Calculated properties

## La4Rh7Sb6 in Im-3m
r2SCAN meta-GGA results
volume: 21.4 Å^3/atom

## hexagonal Y$_{2}$MgRe$_{3}$ in P6$_{3}$/mmc, #194
r2SCAN meta-GGA results
volume: 19.2 Å^3/atom

## anatase HfO$_{2}$
PET-OMAD-S (machine-learned potential) results
volume: 13.8 Å^3/atom
expt.: HfO2 (P21/c): volume 11.53 Å³/atom (diffraction)

## tetragonal Ta$_{5}$NbSn$_{2}$ in P$\bar{4}$m2, #115
r2SCAN meta-GGA results
volume: 18.6 Å^3/atom

## trigonal Nb$_{2}$C in P$\bar{3}$m1, #164
HSE06 hybrid DFT results
volume: 13.9 Å^3/atom

## rhombohedral Tl$_{3}$Np$_{3}$ZrS$_{8}$ in R$\bar{3}$m, #166
r²SCAN+rVV10 results
volume: 27.7 Å^3/atom

## CdAl4Sb4S in I-4
r²SCAN+rVV10 results
volume: 27.8 Å^3/atom

## TiW2Si6 in C222
r2SCAN meta-GGA results
volume: 13.5 Å^3/atom

## hexagonal Sc$_{2}$SbAs in P6$_{3}$/mmc, #194
r2SCAN meta-GGA results
volume: 23.0 Å^3/atom

## tetragonal Pt$_{4}$Cu$_{5}$Zn in P4/m, #83
r2SCAN meta-GGA results
volume: 13.2 Å^3/atom

## cubic Mg$_{3}$Co$_{3}$Si$_{8}$ in F$\bar{4}$3m, #216
r2SCAN meta-GGA results
volume: 14.4 Å^3/atom

## monoclinic IrPbTe$_{4}$ in P2/m, #10
DFT-LDA results
volume: 27.1 Å^3/atom

## tetragonal Au$_{4}$Sn$_{3}$ in I4/mmm, #139
DFT (PBEsol) results
volume: 21.0 Å^3/atom

## monoclinic PdGeSe$_{4}$ in P2/m, #10
r²SCAN+rVV10 results
volume: 22.6 Å^3/atom

## orthorhombic NbCr$_{5}$ in Cmmm, #65
SevenNet-l3i5 (machine-learned potential) results
volume: 12.8 Å^3/atom

## Cu2ZnTiS4 in I-42m
DFT-LDA results
volume: 17.8 Å^3/atom

## orthorhombic SrY$_{2}$CrN$_{4}$ in Cmcm, #63
r2SCAN meta-GGA results
volume: 14.8 Å^3/atom

## Lu2Sc2S4Br3Cl in Fmm2
SCAN+rVV10 results
remark: doubtful: the cell isn't fully relaxed
volume: 25.8 Å^3/atom

## PtAg8 in I4/mmm
r2SCAN meta-GGA results
volume: 17.0 Å^3/atom

## hexagonal NaMgBO$_{3}$ in P6$_{3}$/mmc, #194
r2SCAN meta-GGA results
volume: 10.2 Å^3/atom
expt.: NaMgBO3 (C2/c): volume 10.02 Å³/atom (295 K, diffraction)

## TlInCd2F4Cl2 in I4mm, at 4 GPa
HSE06 hybrid DFT results
volume: 19.9 Å^3/atom

## In3Br4 in Pm-3m
r²SCAN+rVV10 results
volume: 33.5 Å^3/atom

## orthorhombic Mg$_{3}$CdO$_{4}$ in Pmn2$_{1}$, #31
HSE06 hybrid DFT results
volume: 12.8 Å^3/atom

## K2TeBr4I2 in I4/m, -1.5% biaxial strain in the (001) plane
r2SCAN meta-GGA results
volume: 36.7 Å^3/atom

## monoclinic Sr$_{2}$P$_{2}$O$_{7}$ in C2/m, #12
MACE-MPA-0 (machine-learned potential) results
volume: 15.2 Å^3/atom
expt.: Sr2P2O7 (Pna21): volume 14.42 Å³/atom (diffraction)

## orthorhombic BaSc$_{2}$Se$_{4}$ in Cmcm, #63
r²SCAN+rVV10 results
volume: 25.6 Å^3/atom

## orthorhombic Cr$_{8}$B in Cmcm, #63
r2SCAN meta-GGA results
volume: 12.1 Å^3/atom

## orthorhombic CoNiGeSi in Pmc2$_{1}$, #26
HISS results
volume: 12.0 Å^3/atom

## cubic GaAl$_{3}$As$_{4}$ in P$\bar{4}$3m, #215
DFT (PBEsol) results
volume: 22.9 Å^3/atom

## tetragonal Mo$_{3}$P$_{2}$ in P4/mbm, #127
r2SCAN meta-GGA results
volume: 14.1 Å^3/atom

## wurtzite-stannite Ag2ZnGeS4
r²SCAN+rVV10 results
volume: 21.1 Å^3/atom

## monoclinic Ca$_{2}$AlVO$_{5}$ in Cm, #8
r²SCAN+U results
volume: 12.0 Å^3/atom